Computed values

DFT-HSE06 gives ZnAl2GeN4 (space group I-42m) a calculated minimum vertical gap between the valence and conduction bands of 4.23 eV. DFT-HSE06 gives tetragonal SrCu₂O₂ (space group I4₁/amd, #141) a calculated minimum vertical gap between the valence and conduction bands of 3.19 eV and a calculated band gap with SOC of 3.15 eV. Experimentally, SrCu2O2 (I41/amd) has a band gap of 3.2 eV (p-type) and a band gap of 3.3 eV. DFT-HSE06 gives orthorhombic AlCrO₂Cl₂ (space group Pmm2, #25) a calculated minimum vertical gap between the valence and conduction bands of 3.96 eV. GW (G0W0 from r²SCAN) predicts that chalcopyrite-type zinc silicon phosphide has a calculated minimum vertical gap between the valence and conduction bands of 2.19 eV, a Z_VBM of 0.77, a Z factor at the conduction band edge of 0.80, a calculated band gap with SOC of 2.19 eV and a calculated smallest direct gap including spin–orbit coupling (SOC) of 2.19 eV. Experiment gives ZnSiP2 (I-42d) a smallest direct gap of 2.96 eV (300 K, electroreflectance) and a band gap of 2.07 eV (chalcopyrite, 298 K, pseudodirect, possibly indirect). r²SCANh gives tetragonal Al₂SbP (space group I-42d, #122) a calculated minimum vertical gap between the valence and conduction bands of 1.94 eV, a calculated band gap with SOC of 1.85 eV, a D_calc of 3.51 g/cc and a decomposition energy (negative if stable) of 41 meV per atom. DFT-HSE06 predicts that BiPdTeO6 (space group P-31c) has a calculated minimum vertical gap between the valence and conduction bands of 1.91 eV. DFT-HSE06 predicts that rhombohedral Na₃Tl₃MnBr₈ (space group R-3m, #166) has a calculated minimum vertical gap between the valence and conduction bands of 3.86 eV and a calculated band gap with SOC of 3.33 eV. DFT-HSE06 gives trigonal LiAsTeO₆ (space group P321, #150) a calculated minimum vertical gap between the valence and conduction bands of 3.76 eV and a calculated band gap with SOC of 3.65 eV. r²SCAN0 gives kalininite (zinc thiochromite) a calculated minimum vertical gap between the valence and conduction bands of 2.86 eV. r²SCAN+U gives monoclinic LuWO₄ (space group P2/c, #13) a calculated minimum vertical gap between the valence and conduction bands of 1.60 eV. r²SCAN+rVV10 gives monoclinic C₈H₁₈N₂NiP₂S₂ (space group P2₁/c, #14) a calculated minimum vertical gap between the valence and conduction bands of 2.26 eV. DFT-HSE06 predicts that tetragonal Mg₂TeSe (space group I-42d, #122) has a calculated minimum vertical gap between the valence and conduction bands of 3.27 eV.